Co8FeS8 [Fm-3m]; r²SCAN; volume 13.4 Å³/atom
V2C on AlAs(110); r2SCAN with HSE06 band edges (remark: this method failed its lab check); electron barrier 0.67 eV; hole barrier 1.33 eV
SrZnNiF6 [P-31c], at a temperature of 300 K; r2SCAN+U; lattice thermal conductivity within one 100 nm grain (a) 2.9 W/(m K); lattice thermal conductivity within one 100 nm grain (b) 2.9 W/(m K); lattice thermal conductivity within one 100 nm grain (c) 2.4 W/(m K)
Mg2Pt4Zn3 [C2/m]; r²SCAN; interband ε2 (0.5 eV) 77; interband ε2 (0.75 eV) 45; interband ε2 (1 eV) 33; interband ε2 (1.25 eV) 20; interband ε2 (1.5 eV) 16; interband ε2 (2 eV) 16
GdSiS3 [R-3]; r²SCAN (remark: the magnetic order is undecided); magnetic moment 1.40 μB/atom
CsAsTeO6 [P312]; r²SCAN; calculated least direct gap with spin-orbit coupling 3.95 eV
AgMgInSe3 [Cm]; r2SCAN+rVV10; electron mass (along b) 0.12 m_e; electron mass (at 5° from the normal to the ab plane) 0.15 m_e; electron mass (at 5° from a) 0.17 m_e
Rh4ZnIn3 [P4/mmm]; r²SCAN; interband ε2 (0.5 eV) 25; interband ε2 (0.75 eV) 22; interband ε2 (1 eV) 24; interband ε2 (1.25 eV) 22; interband ε2 (1.5 eV) 22; interband ε2 (2 eV) 19
(001)-oriented Zr3Ge surface [P42/n]; the study of adsorption in HSE06 (starting from r2SCAN's structures); adsorption energy of O by HSE06 -3.673 eV
MgNiTi2O6 [R3]; GW (G0W0@r2SCAN); calculated least direct gap 4.23 eV; quasiparticle weight at valence top 0.67; quasiparticle weight at conduction bottom 0.70
LiAg2PS4 [I-42m], S vacancy, in the growth that favours it most; r2SCAN with HSE06 band edges; formation energy with Fermi level at valence band top (charge +2) 0.54 eV; formation energy with Fermi level at valence band top (charge +1) 0.82 eV; formation energy with Fermi level at valence band top (charge 0) 1.39 eV
Cu6CoO8 [Fm-3m]; r2SCAN+U; unscreened plasma energy of free electrons 1.77 eV; sunlight absorbed by an opaque piece 76 %; daylight through a 10 nm film 69 %; mean interband ε2 from 800 to 2500 nm 6.3
(010)-oriented Ga4Al5 surface [Cmmm], Ga2Al-terminated, with 3 Al beneath; r²SCAN; work function 4.37 eV
hexagonal Eu(OH)3; r²SCAN; electron effective mass 29.00 m_e
(10-17)-oriented La2GeTe surface [R-3m]; r2SCAN+rVV10; surface energy 0.88 J/m2
Na2NiSnO4 [P2/c]; r2SCAN+U; bulk modulus 116 GPa
NbVO5 [Pnma]; r2SCAN+U; magnetic moment 0.00 μB/atom
phenakite-type LiGaSiO4; r²SCAN (remark: without LO-TO splitting); highest zone-center phonon 1030 cm-1
CsCuO2 [Cmcm]; r²SCAN; volume 21.9 Å³/atom [experimental value: volume 21.59 Å³/atom (diffraction)]
HfTaB4 [Immm]; GGA-PBEsol; density of states within about 0.2 eV of the Fermi level 0.218 states/eV per atom; shear modulus (Hill average) 237.8 GPa; Young's modulus (Hill average) 560.3 GPa; Drude plasma energy (mean over directions) 7.143 eV; resistivity times mean free path, ρλ (mean over directions) 9.205 10⁻¹⁶ Ω m²; Poisson's ratio (Hill average) 0.178
NaCu2NbS4 [Ama2]; r2SCAN + SOC; undoped Seebeck coefficient (900 K) 53 μV/K
Sr2PdO3(001)/Y2Si2O7(110) interface; r2SCAN+rVV10 with HSE06 band edges; valence offset (film less substrate) 2.32 eV; conduction offset (film less substrate) -2.27 eV
Ba3CoO6 [C2/m]; SevenNet-0 (machine-learned potential); lowest optical phonon at the zone centre (negative if imaginary) 66.00 cm⁻¹
ScHfAu4 [C2/m]; GGA-PBEsol (remark: without LO-TO splitting); highest zone-center phonon 238 cm-1
Ti(10-11) contact to 1L ZrSe2; r2SCAN+rVV10 with HSE06 band edges (remark: the sheet didn't stay whole; this method failed a lab check: a barrier's change between two contacts, against spectra); electron barrier 0.374 eV; hole barrier 0.668 eV
MgIn14SnO24 [P-1]; HSE; calculated least direct gap 2.70 eV; calculated band gap with spin-orbit coupling 2.67 eV
cubic KY3F10; r2SCAN shifted to the HSE06 gap; onset of direct absorption at 10 per μm 9.73 eV; direct absorption at 589 nm 0.00 per μm; efficiency of an ideal solar cell 0.5 μm thick by direct absorption 0.0 %
ScMnGe [P4/nmm]; r²SCAN (remark: doubtful); bulk modulus 92 GPa
CoCu3Al8 [C222]; LAK (remark: doubtful); density of states within about 0.4 eV of the Fermi level 0.346 states/eV per atom
CuFeCrSe4 [P4122]; r²SCAN; states at the Fermi level 0.21 per eV per atom
Rb4PaF10 [C2/m]; r2SCAN shifted to the HSE06 gap; refractive index at 589 nm (at 22° from c) 1.45; refractive index at 589 nm (at 21° from a) 1.45; refractive index at 589 nm (along b) 1.55
Y2CuTe [R3m], fixed Y2PdTe cell; r²SCAN; resistivity times mean free path, ρλ (in the basal plane) 20.58 10⁻¹⁶ Ω m²; resistivity times mean free path, ρλ (along c) 17.64 10⁻¹⁶ Ω m²